## LaPtCuAl5 in Imm2
r²SCAN results
modulus of rigidity: 61.6 GPa
elastic modulus: 154 GPa
lateral contraction ratio ν: 0.25
crystal density: 6.10 g cm⁻³
bulk modulus under hydrostatic loading: 104 GPa
AU: 0.10

## rhombohedral BiFeO3 in R3c
r²SCAN results
modulus of rigidity: 37 GPa
elastic modulus: 99 GPa

## AgPdGaO4 in Imma
r²SCAN results
modulus of rigidity: 41.4 GPa
elastic modulus: 115 GPa
lateral contraction ratio ν: 0.38
crystal density: 6.95 g cm⁻³
bulk modulus under hydrostatic loading: 162 GPa
AU: 0.53

## Sc3CuO in Cmcm
r²SCAN results
modulus of rigidity: 54.5 GPa
elastic modulus: 140 GPa
lateral contraction ratio ν: 0.28
crystal density: 4.44 g cm⁻³
bulk modulus under hydrostatic loading: 107 GPa
AU: 0.13

## FeSi in Pm-3m
r²SCAN results
modulus of rigidity: 138 GPa
elastic modulus: 355 GPa
observed: FeSi (P213): shear modulus 116.5 GPa (ultrasonic interferometry with synchrotron X-rays), Young's modulus 312 GPa (polycrystal, 273 K, flexural resonance)

## ScHf2Pd3 in P4/mmm
r²SCAN results
modulus of rigidity: 31.9 GPa
elastic modulus: 88.0 GPa
lateral contraction ratio ν: 0.38
crystal density: 11 g cm⁻³
bulk modulus under hydrostatic loading: 123 GPa
AU: 0.70

## CaRhGa in P4/nmm
r²SCAN results
modulus of rigidity: 36.4 GPa
elastic modulus: 90.7 GPa
lateral contraction ratio ν: 0.25
crystal density: 5.60 g cm⁻³
bulk modulus under hydrostatic loading: 57.1 GPa
AU: 0.52

## CuInHfSe3 in Cmcm
r²SCAN results
modulus of rigidity: 22.5 GPa
elastic modulus: 56.6 GPa
lateral contraction ratio ν: 0.26
crystal density: 7.05 g cm⁻³
bulk modulus under hydrostatic loading: 36.9 GPa
AU: 2.2

## Fe5(TeO3)6Cl2 in P1
r2SCAN+U+rVV10 results
modulus of rigidity: 40.1 GPa
elastic modulus: 99.9 GPa
lateral contraction ratio ν: 0.25
crystal density: 5.39 g cm⁻³
bulk modulus under hydrostatic loading: 57.9 GPa
AU: 0.91

## ordered Na0.5Li0.5VO3 in C2/c
r²SCAN results
modulus of rigidity: 22 GPa
elastic modulus: 57 GPa

## Ba2HoReO6 in Fm-3m
r²SCAN results
modulus of rigidity: 70.1 GPa
elastic modulus: 183 GPa
lateral contraction ratio ν: 0.31
crystal density: 8.21 g cm⁻³
bulk modulus under hydrostatic loading: 158 GPa
AU: 0.08

## YScPdCu in Amm2
r²SCAN results
modulus of rigidity: 24.4 GPa
elastic modulus: 67.0 GPa
lateral contraction ratio ν: 0.37
crystal density: 6.27 g cm⁻³
bulk modulus under hydrostatic loading: 84.9 GPa
AU: 0.47